Compound, Symmetry, Case, Theory, Remark, Formation energy [eV per atom], observed
cubic Mg₃Pt₄In₈, No. 221, -, r²SCAN+rVV10, -, -0.4, -
rhombohedral K₄CaPu₃O₈, No. 166, -, DFT-r2SCAN, -, -2.7, -
tetragonal CaMnO₂, No. 123, -, DFT (LDA), not the ground state, -2.6, -
CuTaS3, Pnma, -, r²SCAN+rVV10, -, -0.9, -
D022 VNi3, I4/mmm, -, MS2, -, -0.2, -
tetragonal Sr₂ThSi₄O₁₂, No. 125, -, DFT-r2SCAN, -, -3.3, -
tetragonal La₂Pd₄As₃Te, No. 115, -, DFT-r2SCAN, -, -0.9, -
cubic MgAl₂Se₄, No. 227, -, PET-OMAD-S (machine-learned potential), -, -1.0, -
orthorhombic InSbTe₃, No. 62, -, r²SCAN+rVV10, -, -0.2, -
Heusler Rh2MnGe, Fm-3m, -, DFT-PBEsol, -, -0.4, -
orthorhombic FePd₂S₂, No. 72, -, PET-OMat-S (machine-learned potential), -, -0.3, -
γ′-Fe₄N, No. 221, -, DFT-r2SCAN, -, -0.1, "formation enthalpy -10.89 kJ/mol, or -0.02257 eV/atom (powder, 298 K, literature value from thermochemical tables)"
monoclinic Nb₆Si₂O₁₁, No. 12, -, DFT-r2SCAN, -, -2.4, -
monoclinic PbBi₇O₈Cl₈, No. 6, spin-unpolarized, HSE06+D3, -, -1.3, -
TiAu6In2, C2/m, -, DFT-r2SCAN, -, -0.2, -
V8NiPd, Cmmm, -, DFT-HSE06, -, -0.1, -
SrZrRhAl, F-43m, -, PET-OMat-S (machine-learned potential), -, -0.1, -
theta-Al2O3, C2/m, -, r²SCAN+rVV10, -, -3.3, "Al2O3 (α-corundum, R-3c): formation enthalpy -1675.3 kJ/mol (298 K)"
cubic Ba₂MgH₆, No. 225, -, PBEsol+D3(BJ), -, -0.5, -
CaMoF6, R-3, -, r²SCAN+U, -, -3.3, -
Ag2ZnGeSe4, I-42m, -, DFT-PBEsol, -, -0.3, -
ZrV2N3, R32, -, DFT-r2SCAN, doubtful: two programs disagree under PBEsol, -1.3, -
orthorhombic Y₂Rh₅Ga₄, No. 69, -, DFT-r2SCAN, -, -0.8, -
hexagonal ScNi₄B, No. 191, -, DFT-r2SCAN, -, -0.4, -
La2N, R-3m, -, r²SCAN+rVV10, -, -1.1, -
tetragonal Y₂AgAu₃In₂, No. 115, -, r²SCAN+rVV10, doubtful: it includes the strain energy of another functional's geometry, -0.7, -
hexagonal LaAgCuAl₃, No. 187, -, PET-MAD-S 1.6 (machine-learned potential), -, -0.4, -
BaAu2SnTe4, I222, -, MACE-MPA-0 (machine-learned potential), -, -0.6, -
monoclinic BaPuCl₄, No. 15, -, r²SCAN+U, -, -2.6, -
trigonal PuFeZn₂H₈, No. 164, -, DFT-r2SCAN, -, -0.1, -
Cu2Al3, P-3m1, -, LAK, -, -0.1, -
tetragonal BeRuSi, No. 107, -, DFT-r2SCAN, -, -0.6, -